Simulation summary

r2SCAN+rVV10 predicts that (H3O)Ti2O3(HF)F3·2H2O in #2 has an atomic volume of 9.3 Å³ per atom.
DFT (r2SCAN) predicts that Sr2Zn2OSe2F2 in #139 has an atomic volume of 17.4 Å³ per atom.
DFT (r2SCAN) gives ZrMnSi in #129 an atomic volume of 16.2 Å³ per atom.
DFT (r2SCAN) predicts that NiTe2 in #205 has an atomic volume of 22.6 Å³ per atom. Experimentally, NiTe2 (P-3m1) has a volume of 22.94 Å³/atom (diffraction).
r2SCAN+D3(BJ) gives C10H10Cl2HgN6O2 in P-1 (at 4.5 GPa) an atomic volume of 9.2 Å³ per atom. Experiment gives C10H10Cl2HgN6O2 (P-1) at ambient pressure a volume of 11.54 Å³/atom (298 K, diffraction).
DFT (r2SCAN) predicts that Cu2MgSe2 in #166 has an atomic volume of 18.0 Å³ per atom.
r2SCAN+rVV10 gives HfNb6Cl18 in #148 an atomic volume of 24.5 Å³ per atom.
DFT (r2SCAN) gives Sr3Ga3Si in #12 an atomic volume of 27.2 Å³ per atom.
DFT (r2SCAN) predicts that Ca10InNb5O24 in #1 has an atomic volume of 12.7 Å³ per atom.
DFT (r2SCAN) predicts that TiNb2Al9 in #69 (P = 5 GPa) has an atomic volume of 15.2 Å³ per atom.
DFT (r2SCAN) predicts that ZrAgAl in #187 ([0001] axis strained uniaxially by +0.75%) has an atomic volume of 18.7 Å³ per atom.
r2SCAN+rVV10 predicts that La10MgTi7O30 in #143 has an atomic volume of 12.2 Å³ per atom.
DFT (r2SCAN) predicts that Na4Al3Ge3O12(NO2) in #9 (without spin polarization) has an atomic volume of 15.0 Å³ per atom.
DFT (r2SCAN) gives Ca2Pd2Mg in Immm an atomic volume of 22.6 Å³ per atom.
DFT-PBEsol predicts that Mn4IrRhSi2 in #115 has an atomic volume of 11.9 Å³ per atom.
DFT (r2SCAN) gives Sr6Ir5O15 in #155 an atomic volume of 13.7 Å³ per atom.
DFT (r2SCAN) predicts that SrAg4Zn in P-6m2 (+3% biaxial strain in the (0001) plane) has an atomic volume of 21.8 Å³ per atom.
DFT (r2SCAN) predicts that In2TaNbO8 in P2 has an atomic volume of 12.1 Å³ per atom.
DFT (r2SCAN) predicts that phi-AgIn2 in #140 has an atomic volume of 22.4 Å³ per atom. When it is measured, the volume is 22.17 Å³/atom (diffraction).
DFT (r2SCAN) predicts that CaIrInSn in #36 has an atomic volume of 22.3 Å³ per atom.
DFT (r2SCAN) predicts that Zr3FeC in Cmcm has an atomic volume of 17.2 Å³ per atom.
PET-OMAD-S (machine-learned potential) predicts that Y4SSe5 in C2/m has an atomic volume of 26.9 Å³ per atom.
hybrid DFT (HSE06) predicts that BaCu2SiSe2Te2 in #5 has an atomic volume of 27.8 Å³ per atom.
SevenNet-l3i5 (machine-learned potential) predicts that Sc2AsSb in #166 has an atomic volume of 23.0 Å³ per atom.
DFT (r2SCAN) predicts that CoIrCuGe in #216 has an atomic volume of 12.7 Å³ per atom.
PET-MAD-S 1.6 (machine-learned potential) gives RaAgSF in #129 an atomic volume of 23.1 Å³ per atom.
r2SCAN+rVV10 predicts that CaGa4As4 in P-3m1 has an atomic volume of 22.6 Å³ per atom.
DFT (r2SCAN) predicts that CoGa3 in #136 has an atomic volume of 15.3 Å³ per atom. Measurements on it find a volume of 15.60 Å³/atom (diffraction).
DFT (LDA) predicts that Ga5P2As2Sb in #119 has an atomic volume of 22.2 Å³ per atom.
hybrid DFT (HSE06) gives CsRbHfF4Br2 in #8 (superlattice, 1/1 stacking) (remark: doubtful: it relaxed to a cell whose proportions differ from the given one's by over 8%) an atomic volume of 28.5 Å³ per atom.
DFT (r2SCAN) gives V7Au in #200 an atomic volume of 13.8 Å³ per atom.
DFT (r2SCAN) gives Zr5ZnSi3 in #193 an atomic volume of 18.4 Å³ per atom.